1. Cd3Sb2S (P-6m2): rev-vdW-DF2 net moment 0.00 μB/atom
2. cubic Fe4MoTa (#216): r2SCAN bulk modulus 204 GPa
3. tetragonal AuH4WNS4 (#82): LDA lowest optical phonon at the zone centre (negative if imaginary) -187.8 cm⁻¹
4. Sc3Ni2Cd (P4/mmm): PBEsol energy of formation -0.44 eV/atom
5. monoclinic Ba2GeS4 (#11), hole transport: r2SCAN with spin–orbit coupling Seebeck coefficient at 600 K (doping 1e+18 per cm³) 650 μV/K, Seebeck coefficient at 600 K (doping 1e+19 per cm³) 452 μV/K, Seebeck coefficient at 600 K (doping 1e+20 per cm³) 257 μV/K, Seebeck coefficient at 600 K (doping 1e+21 per cm³) 83 μV/K
6. monoclinic sodium tetratitanate (Na2Ti4O9) (#12): r2SCAN volume 12.3 Å³/atom
7. monoclinic silver(I) phosphate (Ag3PO4) (#15): r2SCAN energy above hull 0.0 meV/atom, cohesive energy 4.15 eV/atom, density 6.28 g/cm³; vs observed: Ag3PO4 (P-43n): density = 6.37 g/cm³
8. gamma-CuBr (F-43m), at 1.5 GPa: HSE06 calculated smallest direct gap 2.163 eV; vs observed: CuBr (F-43m) at ambient pressure: optical gap = 2.97 eV (the lowest exciton, extrapolated to 0 K)
9. tetragonal Bi2FeCe4 (#139): r2SCAN+rVV10 nearest neighbours (Ce–Fe) 2.39 Å, nearest neighbours (Ce–Bi) 3.36 Å
10. monoclinic ZrScSr2As4 (#10): r2SCAN+rVV10 calculated band gap 0.00 eV
11. hexagonal vanadium(II) selenide (VSe) (#194), (10-12) surface, Se-terminated, with 2 V beneath: r2SCAN moment within spheres of topmost atoms (V) 2.37 μB
12. rhombohedral SnCoLa2 (#160), (11-20) biaxial strain, ε = +0.8%: PBEsol lowest optical phonon at the zone centre (negative if imaginary) 79.91 cm⁻¹